| Compound | Space group | System | observed | Theory | Remark | Result |
|---|---|---|---|---|---|---|
| BaPd₂P₂ | #123 | - | - | DFT (r2SCAN) | - | vibrational entropy (50 K) 28.5 J/(mol K); vibrational entropy (100 K) 74.0 J/(mol K); vibrational entropy (200 K) 141.5 J/(mol K); vibrational entropy (298 K) 187.0 J/(mol K); vibrational entropy (600 K) 271.5 J/(mol K); vibrational entropy (1000 K) 334.5 J/(mol K) |
| Co₆Ni₅Rh | #65 | - | - | DFT (r2SCAN) | - | energy above hull 22 meV/atom; cohesive energy 4.76 eV/atom; states at Fermi level 0.80 per eV per atom; unenhanced Sommerfeld coefficient 22.6 mJ/(mol K²); density 9.44 g/cm³ |
| Ti₃IrPd₂ | #123 | - | - | DFT (r2SCAN) | - | energy above hull 38 meV/atom; cohesive energy 5.57 eV/atom; states at Fermi level 0.92 per eV per atom; unenhanced Sommerfeld coefficient 13.02 mJ/(mol K²); density 9.92 g/cm³; formation energy with spin-orbit coupling -0.676 eV/atom |
| Zr₃Ti₃AgIn | #146 | - | - | PBEsol+DMFT | - | electronic heat capacity coefficient γ 25.280 mJ/(mol K²) |
| low-temperature phase MnBi | #194 | - | - | DFT (r2SCAN) | - | isochoric heat capacity (50 K) 25.0 J/(mol K); isochoric heat capacity (100 K) 39.8 J/(mol K); isochoric heat capacity (200 K) 47.0 J/(mol K); isochoric heat capacity (298 K) 48.6 J/(mol K); isochoric heat capacity (600 K) 49.6 J/(mol K); isochoric heat capacity (1000 K) 49.8 J/(mol K) |
| TiWAs₂ | #26 | - | - | PBEsol+DMFT | - | electronic heat capacity coefficient γ 3.352 mJ/(mol K²) |
| MoPt₂Ag | #123 | - | - | DFT (r2SCAN) | - | energy above hull 48 meV/atom; cohesive energy 5.21 eV/atom; states at Fermi level 0.56 per eV per atom; unenhanced Sommerfeld coefficient 5.28 mJ/(mol K²); density 15.73 g/cm³; formation energy with spin-orbit coupling -0.231 eV/atom |
| K2La(NO3)5·2H2O | Fdd2 | - | - | DFT (r2SCAN) | - | vibrational entropy (50 K) 72 J/(mol K); vibrational entropy (100 K) 209 J/(mol K); vibrational entropy (200 K) 426 J/(mol K); vibrational entropy (298 K) 589 J/(mol K); vibrational entropy (600 K) 940 J/(mol K); vibrational entropy (1000 K) 1253 J/(mol K) |
| Mn₃B₄ | #71 | - | - | DFT (r2SCAN) | - | vibrational entropy (50 K) 1.4 J/(mol K); vibrational entropy (100 K) 12.6 J/(mol K); vibrational entropy (200 K) 51.8 J/(mol K); vibrational entropy (298 K) 92.4 J/(mol K); vibrational entropy (600 K) 189.7 J/(mol K); vibrational entropy (1000 K) 272.3 J/(mol K) |
| Hf₂Zr₄Al₃N₃ | #15 | - | - | DFT (r2SCAN) | - | energy above hull 64 meV/atom; cohesive energy 6.25 eV/atom; states at Fermi level 0.35 per eV per atom; unenhanced Sommerfeld coefficient 10.0 mJ/(mol K²); density 7.25 g/cm³; formation energy with spin-orbit coupling -1.195 eV/atom |
| RhCu | #38 | - | - | PBEsol+DMFT | - | electronic heat capacity coefficient γ 8.408 mJ/(mol K²) |
| CsCl-type TiOs | - | - | - | r2SCAN+DMFT at 600 K with a fixed double counting | - | magnetic ions' share of the states at the poorer edge of the gap by DMFT, taken as 0 if there is no gap or a wide band sets it 0.00 %; electronic heat capacity coefficient by DMFT 0.78 mJ/(mol K²) |
| V₂MoAl | #131 | - | - | PBEsol+DMFT | - | electronic heat capacity coefficient γ 19.376 mJ/(mol K²) |
| Zr3Fe8Sn | R3m | - | - | DFT (r2SCAN) | - | energy above hull 36 meV/atom; cohesive energy 4.99 eV/atom; states at Fermi level 0.37 per eV per atom; unenhanced Sommerfeld coefficient 10.3 mJ/(mol K²); density 7.84 g/cm³; formation energy with spin-orbit coupling -0.183 eV/atom |
| spinel ZnCr₂O₄ | - | - | heat capacity 128.6 J/(mol K) (powder, 298.15 K, DSC) | r2SCAN, quasi-harmonic to first order, at constant pressure, with the electrons' part, if any | - | heat capacity at constant pressure at 300 K by r2SCAN 128.1 J/(mol K) |
| RhAu2Zn4 | I4/mmm | - | - | PBEsol+DMFT | - | electronic heat capacity coefficient γ 5.278 mJ/(mol K²) |
| AuP₂ | #65 | - | - | DFT (r2SCAN) | - | energy above hull 56 meV/atom; cohesive energy 3.48 eV/atom; states at Fermi level 0.39 per eV per atom; unenhanced Sommerfeld coefficient 2.73 mJ/(mol K²); density 7.50 g/cm³; formation energy with spin-orbit coupling -0.094 eV/atom |
| CaCdO2 | R-3m | - | - | DFT (r2SCAN) | - | lowest optical phonon at the zone centre (negative if imaginary) 136.2 cm⁻¹; mean linear thermal expansion coefficient at 300 K 11.09 10⁻⁶/K; thermal expansion coefficient across the c axis at 300 K 10.35 10⁻⁶/K; thermal expansion coefficient along the c axis at 300 K 12.57 10⁻⁶/K; mean Grüneisen parameter at 300 K 1.649; heat capacity at constant pressure at 300 K 86.96 J/(mol K) |
| Zr₂Te | #62 | - | - | DFT (r2SCAN) | - | energy above hull 1 meV/atom; cohesive energy 5.29 eV/atom; states at Fermi level 0.63 per eV per atom; unenhanced Sommerfeld coefficient 4.47 mJ/(mol K²); density 7.45 g/cm³; formation energy with spin-orbit coupling -0.734 eV/atom |
| Ba₃Ag₄ | #71 | - | - | r2SCAN+rVV10, harmonic | - | ratio of the lowest phonon gap's upper edge to its lower (1 if there is no gap) by r2SCAN 1.13; zero-point energy by r2SCAN 13.9 meV per atom; vibrational entropy at 298 K by r2SCAN 367.5 J/(mol K) |
| MgLa₂NiIn | #123 | +4.5% shear, axes [110] and [001] | - | PBEsol+DMFT | - | electronic heat capacity coefficient γ 10.335 mJ/(mol K²) |
| Cs₂SrVF₆ | #225 | - | - | a learned potential, quasi-harmonic to first order, at constant pressure, on a structure that the potential relaxed and DFT didn't | - | heat capacity at constant pressure at 300 K by a learned potential 231 J/(mol K) |
| GaAl2N2As | P21 | - | - | DFT (PBEsol) | - | lowest optical phonon at the zone centre (negative if imaginary) 114.7 cm⁻¹; mean electronic relative permittivity 8.054; mean linear thermal expansion coefficient at 300 K 4.029 10⁻⁶/K; mean Grüneisen parameter at 300 K 0.738; heat capacity at constant pressure at 300 K 113.82 J/(mol K); entropy at 298.15 K 110.46 J/(mol K) |
| LiNbO3-type MgTiO3 | R3c | - | MgTiO3 (R-3): standard entropy 74.52 J/(mol K) (298 K) | DFT (r2SCAN) | - | vibrational entropy (50 K) 1.5 J/(mol K); vibrational entropy (100 K) 10.0 J/(mol K); vibrational entropy (200 K) 42.0 J/(mol K); vibrational entropy (298 K) 74.0 J/(mol K); vibrational entropy (600 K) 147.0 J/(mol K); vibrational entropy (1000 K) 207.0 J/(mol K) |
| Zr₂Ru₅SiB₂ | #127 | - | - | DFT (r2SCAN) | - | energy above hull 0.0 meV/atom; cohesive energy 6.76 eV/atom; states at Fermi level 0.35 per eV per atom; unenhanced Sommerfeld coefficient 8.3 mJ/(mol K²); density 9.38 g/cm³ |
| TiV₅ | #12 | - | - | DFT (r2SCAN) | - | energy above hull 11 meV/atom; cohesive energy 4.67 eV/atom; states at Fermi level 0.89 per eV per atom; unenhanced Sommerfeld coefficient 12.54 mJ/(mol K²); density 5.81 g/cm³ |
| Rb₅Au₂I | #140 | - | - | DFT (r2SCAN) | - | energy above hull 50 meV/atom; cohesive energy 2.03 eV/atom; states at Fermi level 0.62 per eV per atom; unenhanced Sommerfeld coefficient 11.68 mJ/(mol K²); density 4.32 g/cm³; formation energy with spin-orbit coupling -0.533 eV/atom |
| amorphous Fe76P15B9 | - | - | - | DFT (r2SCAN) | a learned potential made the glass | vibrational entropy at 300 K 3.15 k_B per atom; zero-point energy 44.9 meV/atom |
| PdSe₂F | #20 | - | - | PBEsol+DMFT | - | electronic heat capacity coefficient γ 4.396 mJ/(mol K²) |
| HfZr2FeRh2Al3 | Amm2 | - | - | DFT (r2SCAN) | - | energy above hull 66 meV/atom; cohesive energy 5.60 eV/atom; states at Fermi level 0.50 per eV per atom; unenhanced Sommerfeld coefficient 10.71 mJ/(mol K²); density 7.76 g/cm³; formation energy with spin-orbit coupling -0.701 eV/atom |
| MgRh4ZnGa2 | P4/mmm | P4/mmm order with 67% unlike pairs | - | PBEsol+DMFT | - | electronic heat capacity coefficient γ 6.104 mJ/(mol K²) |
| GaRh₂O₆ | #136 | - | - | DFT (r2SCAN) | - | energy above hull 54 meV/atom; cohesive energy 4.58 eV/atom; states at Fermi level 0.23 per eV per atom; unenhanced Sommerfeld coefficient 4.77 mJ/(mol K²); density 6.69 g/cm³ |